fcc Rh | PET-OMAD-S (machine-learned potential) | bulk modulus B 275 GPa; vs experiment: bulk modulus 269 GPa
O₂Ru (P4₂/mnm), uniaxial strain ε = -0.5% along [001] | PBEsol | cell parameter a 4.475 Å | cell parameter along the c axis 3.076 Å | ρ_calc 7.175 g/cm^3 | average nearest-neighbor distance ⟨d_NN⟩ 1.934 Å | shortest O nearest-neighbour distance 1.934 Å | longest O bond length in the first coordination shell 1.970 Å; vs experiment: unstrained O2Ru (tetragonal, P42/mnm): a = 4.51, c = 3.11 Å, density 6970 kg/m³, or 6.97 g/cm³ (298 K)
C15 Al₂Y, neutral yttrium monovacancy (V(Y)), 48-atom simulation cell, Y-rich chemical potentials | r2SCAN+D3(BJ)-ATM | defect formation enthalpy ΔH_f 2.72 eV
CNNaO (R3m) | HSE06 | calculated lowest direct bandgap 6.10 eV
α-Sn, (001) biaxial strain, ε = +3% | PET-OMAD-S (machine-learned potential) | volume 35.6 Å3/atom; vs experiment: unstrained Sn (Fd-3m): volume 34.19 Å³/atom (diffraction)
DyLiS₂ (R3̄m) | HSE06 (remark: 4f levels left out) | calculated electronic band gap 2.70 eV
LiHgBS3 (Cc) | HSE06 | calculated electronic band gap 3.63 eV
AsLiMn (P4/nmm), transition: Néel | r2SCAN fit to orders, mean field | MFA antiferromagnetic transition temperature T_N by energy-mapping analysis 1319 K
AgCN (R3m) | r2SCAN+D4 | ρ_calc 4.32 g/cm^3 | formation energy ΔE_cp relative to the most competing phases 489 meV per atom; vs experiment: density 3.95 g/cm³ (given as specific gravity)
PdO2 (P42/mnm) | r²SCAN | ρ_calc 7.16 g/cm^3 | formation energy ΔE_cp relative to the most competing phases 47 meV per atom | cohesive energy E_c 3.66 eV atom⁻¹ | DOS at E_F 0.64 per eV per atom; vs experiment: density 7.44 g/cm³ (rutile, powder, pycnometric)
LiSrAlSb2 (P2/m) | PBE | calculated electronic band gap 0.19 eV
Be₂Ta₃ (P4/mbm) | PBE | net magnetization 0.00 μB per atom